## hexagonal LaLiTe (space group P63/mmc, No. 194)
GGA-PBE results
atomic volume: 25 Å³ per atom

## hexagonal Be3OsV2 (space group P63/mmc, No. 194)
r²SCAN results
formation energy per atom: -0.2 eV atom⁻¹

## tetragonal Pt2ReW (space group P4/mmm, No. 123), wavelength: 633, thickness: 10
GGA-PBE results
chroma C*: 1
fraction of incident solar radiation absorbed by a flat surface: 34 %
visible light transmittance of a film 10 nm thick: 13 %
width of the hyperbolic energy window: 0.00 eV
polarization-dependent reflectance difference (633 nm): 7 points
average C_abs/V of a small sphere in water (λ = 400–700 nm): 9.2 μm² per μm³

## fluorite-type Al2Cu
GGA-PBE results
C44: 61.73 GPa
Voigt-Reuss-Hill Poisson ratio ν_VRH: 0.264
longitudinal sound velocity vl (polycrystalline): 6.470 km/s
transverse sound velocity vt of the polycrystalline aggregate: 3.664 km/s
θD^el: 479.9 K
observed: Al2Cu (I4/mcm): Poisson's ratio = 0.34 (4.2 K, ultrasonic pulse-echo), Debye temperature = 402 K (single crystal, from elastic constants, pulse-echo-overlap elastic constants at 4.2 K)

## orthorhombic AlYC (space group Cmcm, No. 63)
r²SCAN+rVV10 results
mass density: 3.98 g/cm3
energy relative to competing phases: 193 meV atom⁻¹
cohesive energy (E_coh): 5.60 eV atom⁻¹
total DOS at the Fermi energy: 0.20 per eV per atom

## YCu2O4 (space group I41/a)
r²SCAN results
atomic volume: 11 Å³ per atom

## BiScSe2 (space group R-3m)
r²SCAN+rVV10 results
formation energy per atom: -1.2 eV atom⁻¹

## rutile SnO2, ε_[001] = -1%, uniaxial
GGA-PBEsol results
atomic volume: 12 Å³ per atom
observed: unstrained SnO2 (P42/mnm): volume = 11.91 Å³/atom (diffraction)

## rhombohedral NaSbF6 (space group R-3, No. 148)
r²SCAN results
incompressibility: 9 GPa

## TlIr2O4 (space group P2/m)
r²SCAN, from the optical spectrum results
plasma frequency ωp of the free electrons: 1.80 eV

## tetragonal Co5O8P (space group I-4m2, No. 119)
r²SCAN results
mass density: 5.40 g/cm3
cohesive energy (E_coh): 4.97 eV atom⁻¹

## tetragonal Fe2TiC (space group P4/nmm, No. 129)
r²SCAN+rVV10 results
mass density: 6.38 g/cm3
energy relative to competing phases: 100 meV atom⁻¹
cohesive energy (E_coh): 6.03 eV atom⁻¹
total DOS at the Fermi energy: 0.55 per eV per atom

## CsAgTe (space group I4/mmm)
HSE results
computed minimum direct band gap: 2.12 eV

## hexagonal BP (space group P63/mmc, No. 194)
GGA-PBE results
electronic DOS in a window of about ±0.2 eV centered on the Fermi energy: 0.269 states/eV per atom
average electron speed at the Fermi level: 10.53 10⁵ m/s

## CaAl2Si2-type Mg2BaAs2, temperature: 300, bands: hse06, carriers: electrons, doping: 19
r²SCAN's bands fitted to HSE06's (with spin-orbit coupling) results
electronic band gap used (HSE06 hybrid functional, spin-orbit effects included): 1.57 eV

## orthorhombic WZrO5 (space group Cmcm, No. 63)
GGA-PBE results
formation energy per atom: -2.7 eV atom⁻¹

## LuScTeO6 (space group P312)
HSE results
computed band gap Eg: 4.9 eV

## CsAsO2 (space group Cc)
r²SCAN+rVV10 results
atomic volume: 22 Å³ per atom

## D022 Al3Ti, -0.75% (001) biaxial strain
LDA results
min. optical phonon freq. at Γ (imag. as negative): 206.8 cm-1

## tetragonal Mo2EuNaO8 (space group I-4m2, No. 119)
r²SCAN results
computed minimum direct band gap: 0.70 eV

## monoclinic GaInN2 (space group Cm, No. 8), Si substitutional on Ga (site 2 of 3), 1/9 substitution
PBEsol+D3(BJ) results
remark: doubtful: it includes the strain energy of another functional's geometry
substitution energy: -0.7 eV

## monoclinic SrGeSeS (space group P21, No. 4)
r²SCAN+rVV10 results
net spin moment: 0.0 Bohr magnetons per atom

## rock-salt InTe, P = 2 GPa
GGA-PBEsol results
atomic volume: 28 Å³ per atom
observed: InTe (Fm-3m) at ambient pressure: volume = 29.22 Å³/atom (diffraction)

## Cs2Cd3Te4 (space group Ibam)
r²SCAN results
mass density: 5.21 g/cm3
cohesive energy (E_coh): 2.41 eV atom⁻¹
observed: Cs2Cd3Te4 (phase not stated): density = 5.54 g/cm³

## Co2B2O5 (space group P-1)
r²SCAN+U results
mass density: 4.16 g/cm3
energy relative to competing phases: 24 meV atom⁻¹

## cubic PtTa3 (space group Pm-3n, No. 223)
GGA-PBE results
G: 97.4 GPa
modulus of elasticity in tension: 255 GPa

## cubic perovskite MgNaF3
HSE results
computed band gap Eg: 8.3 eV

## rhombohedral Cd3Mg2O5 (space group R3m, No. 160)
GGA-PBE results
computed band gap Eg: 0.4 eV

## rhombohedral Al2Ga3PAs4 (space group R3m, No. 160)
MACE-MPA-0+D3(BJ) (machine-learned potential) results
min. optical phonon freq. at Γ (imag. as negative): 46.50 cm-1

## rhombohedral Ga3InMg2O8 (space group R-3m, No. 166)
GGA-PBEsol results
computed band gap Eg: 2.6 eV

## monoclinic Mn3NH3S3 (space group P21/m, No. 11)
r²SCAN+rVV10 results
mass density: 3.47 g/cm3
cohesive energy (E_coh): 3.91 eV atom⁻¹

## CsLaCl4 (space group Cmc21)
r²SCAN0 results
computed minimum direct band gap: 6.99 eV
mass density: 2.98 g/cm3
energy relative to competing phases: 66 meV atom⁻¹